Computed values

1. orthorhombic BaPt2Sn4Sr (space group Amm2): r²SCAN B0 59 GPa
2. antiperovskite InNSm3: r²SCAN D(EF) 0.36 per eV per atom
3. Sc4GeSe2S (space group P2/m): r²SCAN distance between the nearest scandium and germanium atoms 2.64 Å, distance between the nearest scandium and sulfur atoms 2.64 Å, distance between the nearest scandium and selenium atoms 2.77 Å
4. tetragonal AgPRu (space group P4/nmm): r²SCAN partial DOS of Ru 4d states at EF per eV and Ru atom 0.28, partial DOS of Ag 4d states at EF per eV and Ag atom 0.032, partial DOS of P 3p states at EF per eV and P atom 0.12
5. monoclinic Cd2Se3TeZn2 (101) surface (space group C2), outermost layer ZnSe, subsurface Cd2TeSe: r²SCAN+rVV10 surface energy σ 0.47 J/m²
6. tetragonal GaP (space group I4mm): HSE06 V/N 18.0 Å^3/atom [expt.: GaP (F-43m): volume = 20.24 Å³/atom (diffraction)]
7. cubic As2Cd4I3 (space group Pa-3): revPBE calculated electronic band gap 1.14 eV
8. BaAg2GaSn (space group Imm2): r²SCAN B0 53 GPa
9. Y4Bi2N (space group I4/mmm): r²SCAN+rVV10 CIELAB lightness 59, CIE a* 2, CIE b* -12, C* (CIELAB color) 12
10. tetragonal Cu2La (space group I4_1/amd): r²SCAN imaginary part of the interband dielectric function at 3 eV 8.3, imaginary part of the interband dielectric function at 5 eV 4.6
11. orthorhombic CoPSc2 (space group Amm2): r²SCAN electric field gradient Vzz at Co 4.66 ×10²¹ V/m², (Vxx − Vyy)/Vzz at the Co site 0.54, Co quadrupolar coupling constant CQ (absolute value) 47.4 MHz, highest Co NQR frequency 9.84 MHz, electric field gradient Vzz at P -1.99 ×10²¹ V/m², (Vxx − Vyy)/Vzz at the P site 0.17
12. orthorhombic N2RaV (space group Cmce): r²SCAN density of states effective mass for electrons 5.3 m0, conduction band effective density of states Nc at 300 K 3.1e+20 cm^-3, gap to the next-higher conduction band 0.00 eV, hole effective mass mp* 1.7 m0, valence-band density-of-states effective mass 1.6 m0, effective density of states for holes at T = 300 K 5e+19 cm^-3
13. monoclinic Co2LiO10P3 (space group P2_1/m): r²SCAN+U effective electron mass in the b direction 16 m0
14. CsRbLiSb (space group P21/m): PBEsol V/N 39.7 Å^3/atom
15. rhombohedral Al6O12W (space group R-3), at 6 GPa: HSE06 calculated electronic band gap 4.25 eV
16. alpha-Cr2O3 (10-11) surface, outermost layer O, subsurface Cr, O and Cr: r²SCAN+U calculated Eg(surface) 1.57 eV
17. tetragonal GePd2SiSr (space group I4mm): r²SCAN electric field gradient Vzz at Si 2.50 ×10²¹ V/m², (Vxx − Vyy)/Vzz at the Si site 0.00
18. tetragonal Cu12Ge3Zn (space group P4/mmm): r²SCAN average volume of copper atoms by Bader partitioning 11.7 Å3, average volume of zinc atoms by Bader partitioning 11.8 Å3, average volume of germanium atoms by Bader partitioning 14.8 Å3
19. tetragonal AcLa2MnO3PTe (space group P4/nmm): HSE06 ΔEf -2.71 eV atom⁻¹
20. rock-salt CHf: r²SCAN V/N 12.5 Å^3/atom
21. monoclinic AlCuPt (space group C2/m): r²SCAN unscreened free-electron (Drude) plasma energy 6.92 eV, minimum principal-axis bare plasma energy ħω_p,min 6.44 eV, lowest plasmon energy ħω_pl 18.92 eV, Q_LSP (−ε′/ε″) at 633 nm 0.88, solar absorptance αs (opaque) 31 %, VLT (10 nm film) 39 %
22. rhombohedral MnZn6 (space group R-3m): r²SCAN second-order elastic constant C11 163 GPa, second-order elastic constant C12 65.6 GPa, second-order elastic constant C13 35.5 GPa, second-order elastic constant C33 176 GPa, second-order elastic constant C44 29.3 GPa, second-order elastic constant C14 -12.3 GPa
23. rhombohedral CaCu4P2 (space group R-3m): PBEsol+D3(BJ) near-Fermi-level density of states (DOS, window half-width ≈ 0.2 eV) 0.209 states/eV per atom
24. tetragonal BiPd12Sn3 (space group P4/mmm): r²SCAN N(EF) with SOC 0.25 per eV per atom